Computed values

compound	space group	system	functional	remark	maximum zone-center phonon frequency (no LO-TO splitting) [cm^-1]	measured
Ca2PBr	R-3m	-	DFT (PBEsol)	without LO-TO splitting	265	-
B3 AlP	-	-	PET-OMAD-S (machine-learned potential)	without LO-TO splitting	432	zone-centre TO phonon = 54.62 meV (zincblende, 300 K)
tetragonal YC2	#139	-	DFT (PBEsol)	without LO-TO splitting	1647	-
fluorite-type CoSi2	-	+0.75% strain applied along the [001] axis	PET-MAD-S 1.6 (machine-learned potential)	without LO-TO splitting	310	-
rock-salt ScAs	#225	ε_biax = -1.2% in the (001) plane	r2SCAN meta-GGA	without LO-TO splitting	253	-
PbF2	#186	-	r2SCAN meta-GGA	without LO-TO splitting	303	PbF2 (Fm-3m): highest zone-centre phonon = 257 cm⁻¹ (300 K, Raman scattering)
Ga2AlP2As	#119	-	DFT-LDA	without LO-TO splitting	436	-
CuCdGaO3	P3m1	-	MACE-MPA-0 (machine-learned potential)	without LO-TO splitting	464	-
Rb2Hf3O7	P2/m	-	r²SCAN+rVV10	without LO-TO splitting	836	-
HgCdS2	#166	-	r²SCAN+rVV10	without LO-TO splitting	389	-
LaLuO3	#161	-	r2SCAN meta-GGA	without LO-TO splitting	634	-
zinc-blende InP	#216	-	DFT (PBEsol)	without LO-TO splitting	296	highest zone-centre phonon = 306.9 cm⁻¹ (zinc blende (B3), confocal micro-Raman)
pyrite-type PtSb2	-	-	DFT (PBEsol)	without LO-TO splitting	195	highest zone-centre phonon = 202 cm⁻¹ (single crystal, 295 K, far-infrared reflectivity)
InAl2PAs2	I-4m2	+0.75% biaxial strain in the (001) plane	DFT (PBEsol)	without LO-TO splitting	391	-
ZnIn2	#225	-	PET-OMat-S (machine-learned potential)	without LO-TO splitting	115	-
rock-salt LiCl	Fm-3m	-	DFT (PBEsol)	without LO-TO splitting	210	LiCl (Fm-3m): highest zone-centre phonon = 201 cm⁻¹ (film, far-infrared transmission)
SrPbHf2O6	#25	-	MACE-MPA-0 (machine-learned potential)	without LO-TO splitting	752	-
B2 PdCu	#221	-	r2SCAN meta-GGA	without LO-TO splitting	213	-
Ti2RuMo	P4/mmm	-	DFT-LDA	without LO-TO splitting	338	-
wurtzite AgBr	#186	-	DFT (PBEsol)	without LO-TO splitting	147	AgBr (Fm-3m): highest zone-centre phonon = 79 cm⁻¹ (290 K, far-infrared reflection)
NaInSi2O6 pyroxene	-	-	HSE06 hybrid DFT	without LO-TO splitting	1049	-
LaGe2	P6/mmm	-	DFT (PBEsol)	without LO-TO splitting	198	-
Y2WO6	#19	-	r2SCAN meta-GGA	without LO-TO splitting	837	-
rock-salt PbSe	Fm-3m	-	DFT (PBE)	without LO-TO splitting	31	zone-centre TO phonon = 44 cm⁻¹ (300 K)
Li2PtGa	F-43m	-	DFT (PBEsol)	without LO-TO splitting	434	-
Y2C	#166	-1.5% strain applied along the [0001] axis	PET-OMat-S (machine-learned potential)	without LO-TO splitting	375	-
WCu2Pt	P4/mmm	-	r2SCAN meta-GGA	without LO-TO splitting	198	-
Ca(N3)2	#12	-	r2SCAN meta-GGA	without LO-TO splitting	2199	-
Ta2WCN2	#156	-	DFT (PBEsol)	without LO-TO splitting	721	-
Ge3Si	#115	-	PET-OMAD-S (machine-learned potential)	without LO-TO splitting	385	-
minrecordite (CaZnC2O6)	-	-	DFT (PBEsol)	without LO-TO splitting	1414	-
diamond-cubic Ge	-	-	DFT (PBEsol)	without LO-TO splitting	285	highest zone-centre phonon = 301 cm⁻¹ (diamond type, Raman scattering)